Q: What does r²SCAN+U give for Mn3Fe(PO4)4 (Pm)?
A: The volume is 11.5 Å³ per atom.

Task: estimate the HSE result for AgZn2GaSe4 (I-42m) ([110] axis strained uniaxially by -1.2%).
Answer: volume 24.0 Å³ per atom

Task: estimate the GGA-PBEsol result for BaAuIn5 (P4/mmm).
Answer: volume 26.5 Å³ per atom

Task: estimate the r²SCAN+rVV10 result for ZrTiO4 (C2/c).
Answer: volume 10.6 Å³ per atom

Task: estimate the DFT-LDA result for TiNb2Al9 (Fmmm).
Answer: volume 15.2 Å³ per atom

Q: What does CHGNet 0.3.0 (machine-learned potential) give for CuIr7 (Fm-3m) (ε_biax = -3% in the (001) plane)?
A: The volume is 14.0 Å³ per atom.

Q: What does r²SCAN+rVV10 give for BaCdGeSe4 (Ama2)?
A: The volume is 29.8 Å³ per atom.

Q: What does r²SCAN+D4 give for MoTe2 (C2/m)?
A: The volume is 26.4 Å³ per atom.
As measured, MoTe2 (P63/mmc) has a volume of 24.96 Å³/atom (diffraction).